Calculated properties

Measurements on PbTe (Fm-3m) find a bulk modulus of 42.6 GPa (single crystal, 200 K, from single-crystal elastic constants). rock-salt PbTe was studied in PBEsol, where its bulk modulus B equals 45 GPa.
Within r2SCAN, NaBa₂FeS₄ [P-1] is found to have a mass per unit volume of 3.80 g/cm3, an energy relative to competing phases of -2 meV/atom and a cohesion energy of 4.39 eV per atom.
Measurements on BN (hexagonal (h-BN), P63/mmc) find a smallest direct gap of 6.4 eV (film, 300 K, photocurrent spectroscopy). Within r2SCAN+D3(BJ), w-BN is found to have a calculated smallest direct gap of 9.038 eV.
In experiments on Ba2MnWO6 (Fm-3m), the ordered moment is 4.5 μB (cubic double perovskite, for Mn, 2 K, neutron powder diffraction). double perovskite Ba₂MnWO₆ [Fm-3m] was studied in r2SCAN, where its maximum atom-resolved spin moment equals 4.188 μB.
When unstrained LaC2 (I4/mmm) is measured, the volume is 16.95 Å³/atom (diffraction). Within WC, alpha-LaC₂ (biaxially strained by +2.4% in the (001) plane) is found to have a volume of 17.4 Å³ per atom.
Within r2SCAN, HfGeTe [P4/nmm] is found to have a ΔHf of -0.76 eV per atom.
In the lab, CaS (Fm-3m) at ambient pressure shows a band gap of 4.41 eV. rock-salt CaS (2 GPa) was studied in GW (G0W0@PBE), where its calculated E_gap equals 3.93 eV.
PbHfCl₆ [Amm2] was studied in r2SCAN+rVV10, where its mass per unit volume equals 5.26 g/cm3, its energy relative to competing phases equals 145 meV/atom and its cohesion energy equals 3.97 eV per atom.
Experimentally, PbSiO3 (P2/c) has a density of 6.49 g/cm³ (crystalline). PbSiO₃ [P2₁2₁2₁] was studied in PBE, where its mass per unit volume equals 5.65 g/cm3, its energy relative to competing phases equals 10 meV/atom and its cohesion energy equals 5.52 eV per atom.
RbKSi₂H₆ [R-3m] was studied in r2SCAN+U, at the ground state's structure, where its estimated energy gap from the Eu²⁺ 5d level to the bottom of the conduction band equals 1.33 eV.
Within PBE, SbB₃O₆ [C2] is found to have a ΔHf of -2.11 eV per atom.
Within r2SCAN, Au6In2Ga [P-62m] is found to have a calculated E_gap of 0.00 eV.
Within r2SCAN+rVV10, Hg₂TeSe [R3m] is found to have a calculated E_gap of 0.00 eV.
Within a calculation of effective masses (r2SCAN on HSE06's structure, without spin-orbit coupling), Cd₂SnO₄ [Pbam] is found to have a depth of the highest opposite-spin valence state below the valence band maximum of 0.00 eV and a r2SCAN mean effective mass m* of the heavier carrier type of 2.98 mₑ.
NaBaAs [P4/nmm] (start: r²SCAN) was studied in GW (G0W0@r2SCAN), where its calculated E_gap equals 1.33 eV.
Within r2SCAN+D3(BJ), TiNbCN [P4/mmm] is found to have a ΔHf of -1.30 eV per atom.
Sc₃Ga₅O₁₂ [P2₁] was studied in G0W0 with the Wannier-Mott model (from r2SCAN), where its lowest direct excitonic transition energy from G₀W₀ and the Bethe–Salpeter equation equals 5.53 eV.
Zn₈Se₂Te₅S [Pm] was studied in Stillinger-Weber (force field), where its polycrystalline transverse sound velocity equals 2.377 km/s and its Debye temperature from elastic wave velocities equals 268.2 K.
LuMg₂TaO₆ [R3] was studied in r2SCAN, where its net spin moment equals 0.00 μB/atom.
Nb₂C [P-3m1] was studied in PBE+rVV10L, where its mean density of states in a window of roughly ±0.2 eV centred on EF equals 0.451 states/eV per atom and its mean Fermi speed equals 3.046 10⁵ m/s.
Within r2SCAN, Ti₂AlC MAX phase is found to have a width of the photon-energy range with indefinite permittivity of 0.00 eV, a chroma in the L*a*b* color space of 4, a lightness in CIE L*a*b* colour space of 72, an a* of 1, a color coordinate b* of -3 and a lowest of the three principal plasma energies of 2.20 eV.
KNa2Au3Sb2 [R-3m] was studied in r2SCAN, where its net spin moment equals 0.00 μB/atom.
An isolated sheet of GeBi₂Te₄ (in-plane εxx = εyy = +3%) was studied in revPBE, where its E_strain equals 11.77 meV/atom and its average in-plane stress σ2D (+ tensile, − compressive) equals 2.497 N/m.
TaRu2Al [P4/mmm] was studied in r2SCAN, where its elastic constant C33 equals 457.3 GPa, its elastic constant C44 equals 141.3 GPa, its Voigt-Reuss-Hill Poisson ratio ν_VRH equals 0.263, its longitudinal sound velocity vl (polycrystalline) equals 6.167 km/s, its polycrystalline transverse sound velocity equals 3.498 km/s and its Debye temperature from elastic wave velocities equals 474.7 K.